DFT results

## SnGaInY (Pmmm, no. 47)
r²SCAN results
spectral width of the hyperbolic regime: 0.00 eV
average interband dielectric loss factor ε″ over the 800–2500 nm band: 50

## Ti$_3$CO (C2/c, no. 15)
r²SCAN results
perceptual lightness L*: 79
CIE a*: 0.00
CIELAB yellow-blue coordinate b*: 4
C* (CIELAB color): 4

## MgHf4O9 (C2/m)
r²SCAN results
ΔE$_f$: -3.6 eV per atom

## AuPd$_3$Y$_2$Ge$_4$ (P$\bar{4}$m2, no. 115)
r²SCAN results
reflectance at 450 nm: 42 %
reflectance at 550 nm: 46 %
reflectance at 633 nm: 57 %
reflectance at 650 nm: 58 %

## AlAuS$_2$ (Pccm, no. 49)
r2SCAN+rVV10 results
Au 5d orbital occupancy per atom: 9.6
Au 5d-band center vs. VBM (occupied states): -3.65 eV
Al 3p orbital occupancy per atom: 1.6
S 3p orbital occupancy per atom: 4.7
S 3p-band center vs. VBM (occupied states): -4.08 eV

## PdInTaO6 (P42nm), at 300 K
r²SCAN results
phonon frequency at 50% of cumulative κ$_{lat}$ (grain size 100 nm): 91 1/cm
phonon frequency at 90% of cumulative κ$_{lat}$ (grain size 100 nm): 210 1/cm

## Ga$_2$Sr$_2$SiO$_7$ (P2$_1$, no. 4), T/K = 300
r²SCAN results
lattice thermal conductivity: 2.6 W m⁻¹ K⁻¹
k$_L$ (no isotope scattering): 2.6 W m⁻¹ K⁻¹
phonon thermal conductivity for a grain size of 100 nm: 1.8 W m⁻¹ K⁻¹
phonon thermal diffusivity: 1.2 mm²/s
isochoric heat capacity Cv: 2.18 MJ/(m³ K)
anharmonic phonon line width in % of frequency (heat-capacity-weighted average): 2.6

## Mg$_6$LaBa (Amm2, no. 38)
r²SCAN results
g(E$_F$): 1.07 per eV per atom

## Sr$_3$BaO$_4$ (Cmmm, no. 65), nitrogen replacing oxygen (NO), Wyckoff site 4i, x = 0, y = 0.26, z = 0
HSE06 results
donor level (+/0) above E$_v$: 0.86 eV
donor level (+/0) below E$_c$: 3.31 eV
acceptor level (0/-) above E$_v$: 2.36 eV
acceptor level (0/-) below E$_c$: 1.81 eV

## monolayer Mo$_{0.5}$W$_{0.5}$Te$_2$ stacked on monolayer MoSe$_2$
r2SCAN+rVV10 results
adhesion energy: 17.4 meV/Å²
d$_{int}$: 3.70 Å
dipole-induced potential step at the interface: -0.0958 eV

## ZrHg3 (Pm-3m)
r²SCAN results
4d-projected local density of states at the Fermi level per eV per zirconium atom: 2.40
5d-projected local density of states at the Fermi level per eV per mercury atom: 0.037

## β-cristobalite silicon(IV) oxide (I$\bar{4}$2d, no. 122), uniaxially strained by +3% along [100], zero transverse strain
HSE06+BSE results
E$_b$ (lowest direct exciton): 1.318 eV
refractive index at λ = 589 nm from the Bethe–Salpeter equation: 1.511
observed: unstrained SiO2 (quartz): refractive index = 1.544 (white light); unstrained SiO2 (α-quartz, P3121): exciton binding energy = 0.6 eV (single crystal, approximate, absorption edge minus first exciton peak)

## Ni$_3$Fe$_2$Ca (P6/mmm, no. 191), neutral nickel vacancy (VNi), cell size N$_{atoms}$ = 36
r²SCAN results
mean density of states in a window of roughly ±0.4 eV centred on E$_F$: 0.527 states/eV per atom
spin polarization near the Fermi level: -48.45 %
total magnetization of the cell: 44.61 μB
maximum site-projected spin moment: 3.072 μB

## Al$_2$Co (P$\bar{6}$2m, no. 189)
r2SCAN+rVV10 results
atomic volume: 13 Å³/atom

## monolayer ZrSe3 on ZrSiSe
r2SCAN+rVV10 results
W$_{ad}$ (unrelaxed): 0.341 J/m^2
interlayer spacing at the contact: 3.15 Å
work function Φ of the contact: 4.95 eV
vacuum level change (sheet-covered minus bare surface): -0.00847 eV

## MoTa$_2$ (P4/mmm, no. 123)
r²SCAN results
optical dielectric constant (real part, 633 nm): -2.8
ε″(633 nm): 19

## I$\bar{4}$2d AgAlTe$_2$ (101)/Fm$\bar{3}$m HfO$_2$ (111)
r2SCAN+rVV10 results
work of separation: 0.584 J/m^2
minimum distance across the interface d$_{min}$: 1.70 Å
interfacial dipole shift: 0.730 eV

## PtNi$_2$Ti$_3$ (P2/m, no. 10)
r²SCAN results
Fermi-level DOS including spin-orbit effects: 0.83 per eV per atom
cohesive energy including spin-orbit coupling: 5.27 eV per atom

## ZrCuSiAs-type ZnLaAsO, holes
HSE06 with spin–orbit coupling results
peak relaxation-time-normalized power factor at 300 K with S at least 100 μV K⁻¹ in absolute value: 8.9 ×10¹⁰ W/(m K² s)

## Ba4MgIn (P4/mmm), (110) surface, 9.0 Å film
r2SCAN+SOC results
remark: doubtful: it includes the strain energy of another functional's geometry
γ$_{surf}$: 0.4 J/m^2

## Pmmn CuTe(001) on P21/c As2Se3(010)
r2SCAN+rVV10 with HSE06 band edges results
remark: this method failed a lab check: a barrier's change between two metals on one substrate
n-type Schottky barrier height: 1.21 eV
p-type Schottky barrier height: 0.76 eV

## EuIBr (Pnma, no. 62)
r2SCAN+rVV10 results
electron effective mass along b: 0.47 m₀
m$_e$*[100]: 0.50 m₀
c-axis electron effective mass: 0.57 m₀

## ScLa$_2$SbO$_7$ (Imma, no. 74), holes
r2SCAN with spin–orbit coupling results
Seebeck coefficient at 300 K and a carrier concentration of 1e+18 cm⁻³: 565 μV/K
Seebeck coefficient at 300 K and a carrier concentration of 1e+19 cm⁻³: 368 μV/K
Seebeck coefficient at 300 K and a carrier concentration of 1e+20 cm⁻³: 184 μV/K
Seebeck coefficient at 300 K and a carrier concentration of 1e+21 cm⁻³: 61 μV/K

## ZnMgO$_2$ (R$\bar{3}$m, no. 166), lithium replacing magnesium (LiMg)
r2SCAN with HSE06 band edges results
remark: further charges may be stable
unpaired electron number in the q = 0 state: 1
unpaired electron number in the q = -1 state: 0.00

## SrLaZn3 (Cmcm)
r²SCAN results
mean Sr Bader volume: 20.4 Å^3
mean La Bader volume: 28.8 Å^3
mean Zn Bader volume: 26.8 Å^3

## Ba$_3$B$_2$S$_6$ (C2/c, no. 15), T/K = 300
r2SCAN+rVV10 results
single-grain lattice thermal conductivity κ$_l$ (a axis, 100 nm grain): 1.5 W m⁻¹ K⁻¹
intragrain lattice thermal conductivity along b for a grain size of 100 nm: 1.2 W m⁻¹ K⁻¹
intragrain lattice thermal conductivity along c for a grain size of 100 nm: 1.0 W m⁻¹ K⁻¹

## C$_3$H$_6$KO$_7$P (P2$_1$2$_1$2$_1$, no. 19)
r2SCAN+rVV10 results
energy above the convex hull: 125 meV per atom
cohesive energy E$_c$: 4.65 eV per atom
crystallographic density D$_x$: 1.94 g/cm^3

## Au$_2$ScLa (P4/mmm, no. 123)
r²SCAN results
Fermi-level DOS including spin-orbit effects: 0.61 per eV per atom

## Cd$_4$MgTe$_5$ (R3m, no. 160), holes
HSE06 with spin–orbit coupling results
Seebeck coefficient at 900 K and a carrier concentration of 1e+18 cm⁻³: 602 μV/K
Seebeck coefficient at 900 K and a carrier concentration of 1e+19 cm⁻³: 405 μV/K
Seebeck coefficient at 900 K and a carrier concentration of 1e+20 cm⁻³: 219 μV/K
Seebeck coefficient at 900 K and a carrier concentration of 1e+21 cm⁻³: 84 μV/K

## Ag$_2$ErTbSe$_4$ (Cmm2, no. 35), terbium vacancy (VTb), at the chemical potential limit most favorable to the defect
r2SCAN with HSE06 band edges results
remark: further charges may be stable
ΔE$_f$(q = +2) with the Fermi energy at the VBM: 2.69 eV
ΔE$_f$(q = +1) with the Fermi energy at the VBM: 2.22 eV
ΔE$_f$(q = -1) with the Fermi energy at the VBM: 2.53 eV
ΔE$_f$(q = -2) with the Fermi energy at the VBM: 2.55 eV
ΔE$_f$(q = -3) with the Fermi energy at the VBM: 2.80 eV

## Zn$_2$PbTl$_2$S$_4$ (C2/m, no. 12)
SevenNet-l3i5 (machine-learned potential) results
G$_{Hill}$: 9.97 GPa
Young's modulus E in the Hill approximation: 26.48 GPa
Hill-averaged Poisson ratio: 0.329
longitudinal sound velocity v$_l$ (polycrystalline): 2.506 km/s
S-wave velocity of the polycrystalline material: 1.266 km/s
Debye temperature from elastic constants: 142.7 K

## CuNbO3 (C2/m), +4.5% uniaxial strain along [100]
DD-r2SCANH results
calculated direct gap E$_g$,dir: 2.580 eV
observed: unstrained CuNbO3 (C2/m): smallest direct gap = 2.09 eV (powder, diffuse reflectance)